Calculated properties

ordered Ge$_{0.25}$Si$_{0.75}$ [P3m1, no. 156], -0.5% uniaxial strain parallel to [0001] / PET-OMAD-S (machine-learned potential) / volume 20.5 Å³ per atom
Li$_2$CoO$_3$ [C2/m, no. 12] / r2SCAN+U / volume 8.0 Å³ per atom
InBr [Cmcm, no. 63] / DFT-PBE / volume 33.3 Å³ per atom [measured: volume 32.67 Å³/atom (diffraction)]
KWO3 [Pm-3m] / DFT-r2SCAN / volume 12.1 Å³ per atom
Tl2InBr3 [Cmcm] / r2SCAN+rVV10 / volume 32.4 Å³ per atom
Mo$_3$Ge$_4$Si$_2$ [Pmmn, no. 59] / DFT-r2SCAN / volume 15.3 Å³ per atom
BaCd$_3$Ge$_2$ [P6/mmm, no. 191] / DFT-r2SCAN / volume 25.5 Å³ per atom
YbAlSi [I4$_1$md, no. 109] / DFT-r2SCAN / volume 20.6 Å³ per atom